Calculated properties

Mo2N (space group R-3m) by vdW-DF3-opt1 -> V/N 12 Å³/atom [experiment: Mo2N (I41/amd): volume 11.76 Å³/atom (diffraction)]
BaSO4 (space group Pnma) by PBEsol -> V/N 14 Å³/atom [experiment: volume 14.46 Å³/atom (diffraction)]
Li₂Rh₃B₂ (space group Pbam, no. 55) by r2SCAN -> V/N 11 Å³/atom
LaPuCd2Sb2O2 (space group P4mm) by r2SCAN -> V/N 23 Å³/atom
B2 RhAl (space group Pm-3m) by PBEsol -> V/N 13 Å³/atom
Sn3TeSe8 (space group R-3m) by r²SCAN+rVV10 -> V/N 27 Å³/atom
Ba₄AuZn₃ (space group Pmm2, no. 25) by r2SCAN -> V/N 35 Å³/atom
2H-tungsten(IV) selenide by r²SCAN+rVV10 -> V/N 21 Å³/atom [experiment: volume 20.26 Å³/atom (diffraction)]
Ni4Zn3Al (space group I4/mmm) by PBEsol -> V/N 12 Å³/atom
Mg₄SnC₂Sb (space group P6̄m2, no. 187) by r²SCAN+SOC -> V/N 18 Å³/atom
VRh₂ (space group Cmcm, no. 63) by HSE06 -> V/N 13 Å³/atom
YICl (space group C2/m, no. 12) by r²SCAN+rVV10 -> V/N 31 Å³/atom